First-principles data

We ran r²SCAN on magnesium silicon arsenide (space group P-42c) and found that its magnetic moment is 0.0 μB/atom.

When MgZn2(AsO4)2 (space group P21/c) is calculated with r²SCAN, the rms displacement at 298 K (As, a) is 0.069 Å, the rms displacement at 298 K (As, b) is 0.079 Å, the rms displacement at 298 K (As, c) is 0.084 Å, the rms displacement at 298 K (O, a) is 0.099 Å, the rms displacement at 298 K (O, b) is 0.097 Å and the rms displacement at 298 K (O, c) is 0.105 Å.

When BaMg2PtCu (space group P4/nmm) is calculated with r²SCAN, the magnetic moment is 0.0 μB/atom.

We ran r²SCAN on LaNi5Sn2 (space group Immm) and found that its electrons per atom (filled shells, La 5d) is 2.3, its band centre from the Fermi level (filled shells, La 5d) is -2.46 eV, its electrons per atom (filled shells, La 4f) is 0.2, its band centre from the Fermi level (filled shells, La 4f) is -1.60 eV, its electrons per atom (filled shells, Ni 3d) is 8.9 and its band centre from the Fermi level (filled shells, Ni 3d) is -1.70 eV.

We ran r²SCAN on La2NiPd4Sb3 (space group P-4m2) and found that its states at the Fermi level is 0.57 per eV per atom.

When Cs2EuI2Cl2 (space group I4/mmm) is calculated with r2SCAN+rVV10 shifted to the HSE06 gap, the refractive index at long wavelengths is 1.69, the electronic permittivity is 2.85, the refractive index at 589 nm is 1.72, the birefringence at long wavelengths is 0.019, the birefringence at 589 nm is 0.017 and the Abbe number is 28.

When stannite Cu2HgSnSe4 (space group I-42m) (+3% shear strain between [001] and [110]) is calculated with GGA-PBEsol, the lowest optical phonon at the zone centre (negative if imaginary) is 35.96 cm⁻¹.

We ran r2SCAN, against HSE06's band edges on a Pt-for-In substitution in calcium ferrite-type strontium indate and found that its defect's donor level, below the conduction-band bottom is 1.03 eV and its defect's deepest level, from the nearer band edge is 1.03 eV.

When teepleite (Na2H4BO4Cl) is calculated with MACE-MPA-0+D3(BJ) (machine-learned potential), the volume is 10 Å³/atom. In experiments on it, the volume is 10.64 Å³/atom (diffraction).

When Y11Mg9Ni4 (space group Cmmm) is calculated with r²SCAN, the mean Bader charge (Y) is 1.15 e and the mean Bader charge (Ni) is -2.66 e.

We ran r²SCAN on FeCoNiZn (space group F-43m) and found that its mean Bader basin volume (Fe) is 10.9 Å³, its mean Bader basin volume (Co) is 11.8 Å³, its mean Bader basin volume (Ni) is 12.2 Å³ and its mean Bader basin volume (Zn) is 11.0 Å³.

We ran HSE06 on Zn3Be2Te5 (space group C2) and found that its volume is 26 Å³/atom.

We ran r2SCAN+rVV10 on barium disulfide (space group I4/mcm) (at 300 K) and found that its frequency below which heat is carried in 100 nm grains (50%) is 61 cm-1 and its frequency below which heat is carried in 100 nm grains (90%) is 112 cm-1.

When Sr6GaRu2O12 (space group C2/m) is calculated with r²SCAN, the field gradient Vzz (Ga) is -6.79 ×10²¹ V/m², the field gradient's asymmetry (Ga) is 0.01, the quadrupole coupling size (Ga) is 28.1 MHz, the highest NQR line (Ga) is 14.0 MHz, the field gradient Vzz (Ru) is 3.06 ×10²¹ V/m² and the field gradient's asymmetry (Ru) is 0.66.

When the (001) face of TaRh2 (space group Pnma) (16.5 Å film) is calculated with r2SCAN+SOC, the work function is 4.2 eV.

When a NaHoS2(10-14)/MoSe2(0001) junction is calculated with r2SCAN+rVV10, the work of separation is 0.335 J/m², the shortest distance across is 3.51 Å and the interface dipole is -0.0275 eV.

We ran TASK on Ca4Co3Ir3Pb2 (space group R-3m) and found that its magnetic moment is 0.4 μB/atom.

We ran WC on K2TiH6 (space group P-62m) and found that its electron effective mass is 2.33 m_e.

We ran r2SCAN with spin–orbit coupling on NiRh3Pt (space group C2/m) and found that its magnetic anisotropy constant is 0.48 MJ/m³, its magnetic anisotropy energy is 0.20 meV per magnetic atom, its magnetic anisotropy field is 3.5 T, its magnetic hardness parameter is 2.28, its bound on the energy product is 23 kJ/m³ and its spin magnetisation is 0.34 T.

We ran vdW-DF3-opt2 on germanium diselenide (space group P-3m1) and found that its magnetic moment is 0.0 μB/atom.

We ran r²SCAN on MnPd6Ge (space group P4/mmm) and found that its magnetisation is 0.48 T and its spin polarisation at Fermi level is -12 %.

We ran GGA-PBEsol on ordered NaLiCdSe1.5S0.5 (space group C2) and found that its electron effective mass is 0.14 m_e.

When manganese disulfide (space group C2/m) is calculated with r2SCAN+rVV10, the field gradient Vzz (Mn) is -0.55 ×10²¹ V/m², the field gradient's asymmetry (Mn) is 0.98, the quadrupole coupling size (Mn) is 4.35 MHz and the highest NQR line (Mn) is 1.16 MHz.

We ran r2SCAN with HSE06 band edges on interstitial Sc in Ni2Sc2O7 (space group Fd-3m) (in equilibrium with the phases into which the crystal would decompose) and found that its formation energy with Fermi level in mid gap is 3.89 eV.